How well do first-principles methods describe graphite (C) (P63/mmc)?

C33. Calculations give 68.57 GPa with optB88-vdW, 41.5 GPa with r2SCAN+rVV10, 23.65 GPa with GFN1-xTB (tight binding), 30.21 GPa with LDA and 42.92 GPa with rev-vdW-DF2. In the lab it is 36.5 GPa, 37 GPa (graphite) and 36.6 GPa (graphite, X-ray c-axis compression).

Young's modulus. Calculations give 275 GPa with rVV10, 275.2 GPa with GFN1-xTB (tight binding), 281.2 GPa with rev-vdW-DF2, 286 GPa with r2SCAN+D4, 291 GPa with r2SCAN+rVV10, 282 GPa with LDA and 288.2 GPa with optB88-vdW. Experiment gives 1000 GPa (graphite, single crystal, whisker, tensile modulus along whisker axis), 998 GPa (graphite, single crystal, whisker, along whisker axis), 979 GPa (graphite, single crystal, whisker, along its axis) and 980 GPa (graphite, single crystal, whisker, along its axis).

Heat capacity at 300 K. Calculations give 8.5 J/(K mol C) with r2SCAN+rVV10. In the lab it is 8.53 J/(mol K) (heat capacity, graphite, 298 K), 2.038 cal/(mol K) (heat capacity, graphite, 298 K, natural graphite) and 8.29 J/(mol K) (heat capacity, graphite, 298 K).

Highest zone-center phonon (calculated without LO-TO splitting). Calculations give 1602 cm⁻¹ with r2SCAN+rVV10, 1566 cm⁻¹ with rev-vdW-DF2, 1575 cm⁻¹ with optB88-vdW, 1498 cm⁻¹ with vdW-DF, 1582 cm⁻¹ with vdW-DF3-opt1, 1598 cm⁻¹ with vdW-DF-cx, 1610 cm⁻¹ with LDA, 1505 cm⁻¹ with GFN1-xTB (tight binding) and 1524 cm⁻¹ with rVV10. Measurements give 1587 cm⁻¹ (graphite, single crystal, E1u mode, infrared-active), 1588 cm⁻¹ (hexagonal graphite, 298 K, E1u mode, infrared-active, infrared reflectance) and 1338 cm⁻¹ (polycrystal, UV Raman).

C44. Calculations give 4.3 GPa with r2SCAN+rVV10, 5.11 GPa with rev-vdW-DF2, 0.73 GPa with GFN1-xTB (tight binding), 4.78 GPa with LDA and 8.12 GPa with optB88-vdW. Experiment gives 4.5 GPa (graphite), 4 GPa (graphite, velocity of sound), 3.84 GPa (graphite, from TA phonon dispersion slope, inelastic neutron scattering) and 4.95 GPa (single crystal, 300 K).

Volume. Calculations give 8.8 Å³/atom with r2SCAN+D4, 8.545 Å³/atom with GFN1-xTB (tight binding), 9.27 Å³/atom with vdW-DF2, 8.547 Å³/atom with vdW-DF-cx, 8.781 Å³/atom with optB88-vdW, 8.635 Å³/atom with vdW-DF3-opt1, 8.638 Å³/atom with vdW-DF3-opt2, 8.79 Å³/atom with r2SCAN+D3, 9.06 Å³/atom with SCAN, 8.9 Å³/atom with OFR2, 9.22 Å³/atom with r²SCAN, 8.565 Å³/atom with LDA, 8.87 Å³/atom with PBE+D3 and 9.53 Å³/atom with PBEsol. In the lab it is 8.82 Å³/atom (diffraction).

Shear modulus. Calculations give 117 GPa with LDA, 119 GPa with r2SCAN+D4, 114 GPa with rVV10, 121 GPa with r2SCAN+rVV10, 116.5 GPa with rev-vdW-DF2, 119 GPa with optB88-vdW and 110.4 GPa with GFN1-xTB (tight binding). Experiment gives 9.7 GPa (graphite, polycrystal, 298 K, isotropic graphite, extrapolated to zero porosity).

Lattice thermal conductivity at 300 K. Calculations give 1100 W/(m K) with r2SCAN+rVV10. Experiment gives 168 W/(m K) (thermal conductivity, graphite, 293 K).

Grüneisen parameter at 300 K. Calculations give 0.49 with r2SCAN+rVV10. In the lab it is 0.38 (graphite, along c) and -1 (hexagonal graphite, in the basal plane, 273 K).

Lattice constant a. Calculations give 2.475 Å with vdW-DF2, 2.468 Å with OFR2, 2.443 Å with r2SCAN0, 2.467 Å with vdW-DF-cx, 2.445 Å with LDA, 2.455 Å with r2SCAN+rVV10, 2.455 Å with r2SCAN+D3, 2.449 Å with HSE06+D3, 2.463 Å with vdW-DF3-opt2, 2.459 Å with PBEsol, 2.456 Å with r²SCAN, 2.465 Å with PBE+D3, 2.466 Å with rev-vdW-DF2 and 2.451 Å with r2SCANh. Measurements give 2.46 Å (graphite 2H), 2.47 Å (2H graphite, X-ray powder diffraction) and 2.461 Å (graphite).